PBEsol+DMFT gives LaNiSb (P63/mmc, hexagonal) a coefficient of the T-linear term in the electronic heat capacity of 3.468 mJ/(mol K²).
PBEsol+DMFT predicts that V4CN (C2/m, monoclinic) (using the Ta4CN cell parameters) has a coefficient of the T-linear term in the electronic heat capacity of 15.282 mJ/(mol K²).
PBEsol+DMFT predicts that Ir5Ni (P4/mmm, tetragonal) has a coefficient of the T-linear term in the electronic heat capacity of 15.144 mJ/(mol K²).
PBEsol+DMFT predicts that IrRh2 (I41/amd, tetragonal) has a coefficient of the T-linear term in the electronic heat capacity of 9.291 mJ/(mol K²).
PBEsol+DMFT gives Sr3NiO (Pm-3m) a coefficient of the T-linear term in the electronic heat capacity of 14.235 mJ/(mol K²).
PBEsol+DMFT gives RbCrTeO6 (P312, trigonal) a coefficient of the T-linear term in the electronic heat capacity of 44.010 mJ/(mol K²).
PBEsol+DMFT predicts that VPd6Au2 (C2/m, monoclinic) has a coefficient of the T-linear term in the electronic heat capacity of 44.658 mJ/(mol K²).
PBEsol+DMFT predicts that Ti2Ta5 (R-3m, rhombohedral) has a coefficient of the T-linear term in the electronic heat capacity of 31.073 mJ/(mol K²).
PBEsol+DMFT gives Ti3InB (Pm-3m, cubic) a coefficient of the T-linear term in the electronic heat capacity of 10.300 mJ/(mol K²).
PBEsol+DMFT gives L12 TaCo3 (Pm-3m, cubic) a coefficient of the T-linear term in the electronic heat capacity of 11.140 mJ/(mol K²).
PBEsol+DMFT predicts that molybdenum phosphide (MoP) (P-6m2, hexagonal) has a coefficient of the T-linear term in the electronic heat capacity of 1.996 mJ/(mol K²). Experiment gives MoP (P-6m2) a Sommerfeld coefficient of 2.38 mJ/(mol K²) (from the heat capacity, on a single crystal).
PBEsol+DMFT predicts that Pt2CoNi4Al7 (Pm, monoclinic) has a coefficient of the T-linear term in the electronic heat capacity of 19.70 mJ/(mol K²).
PBEsol+DMFT predicts that Co2Ru4Ge2Si (Amm2) has a coefficient of the T-linear term in the electronic heat capacity of 68.310 mJ/(mol K²).
PBEsol+DMFT gives NiAuCuIn (P42/mmc, tetragonal) a coefficient of the T-linear term in the electronic heat capacity of 5.188 mJ/(mol K²).
PBEsol+DMFT gives NbPt3 (Fmmm) a coefficient of the T-linear term in the electronic heat capacity of 5.284 mJ/(mol K²).
PBEsol+DMFT gives ScTiN (P3m1, trigonal) (using the ScZrN cell parameters) a coefficient of the T-linear term in the electronic heat capacity of 7.302 mJ/(mol K²).